{"formula": "B20 nickel monosilicide", "sg": "#198", "case": "uniaxially strained by +2% along [001]", "xc": "vdW-DF-cx", "density of states N(E) averaged over approximately E_F ± 0.2 eV [states/eV per atom]": 0.331}
{"formula": "monoclinic PbSbS2Br", "sg": "#12", "xc": "MACE-MPA-0+D3(BJ) (machine-learned potential)", "enthalpy of formation [eV/atom]": -0.66}
{"formula": "orthorhombic lithium monoarsenide (LiAs)", "sg": "#19", "xc": "DFT (r2SCAN)", "remark": "without LO-TO splitting", "top zone-centre optical mode [cm⁻¹]": 337}
{"formula": "monoclinic Cs3GdI2Cl4", "sg": "#15", "xc": "DFT-PBE", "largest atom-resolved magnetic moment [μB]": 6.88, "magnetisation μ_0M [T]": 0.16, "energy of the lowest non-ferromagnetic order relative to the ferromagnetic state [meV per magnetic atom]": 0.0}
{"formula": "tetragonal lithium silver chloride LiAgCl2", "sg": "#123", "xc": "hybrid DFT (HSE06)", "calculated band gap [eV]": 2.88}
{"formula": "tetragonal chromium copper hydride Cr2CuH2", "sg": "#139", "case": "double counting: fixed, kelvin: 600", "xc": "PBEsol+DMFT at 600 K with a fixed double counting, paramagnetic", "DMFT spectral gap in the paramagnetic state [eV]": 0.0, "ratio of the DMFT effective mass to the band mass": 2.4, "DMFT electronic specific heat coefficient per formula unit [mJ/(mol K²)]": 39.9, "largest PM-state long-lived site magnetic moment along one axis calculated with DMFT [μB]": 1.2, "largest DMFT instantaneous on-site magnetic moment (z component) [μB]": 2.34}
{"formula": "parkerite-type Pd3Bi2Se2", "measured": "band gap 0 eV (a metal, no gap)", "xc": "r2SCAN+rVV10", "calculated band gap [eV]": 0.00}
{"formula": "La6PdI10", "sg": "P-3m1", "xc": "hybrid DFT (HSE06)", "calculated band gap [eV]": 0.00}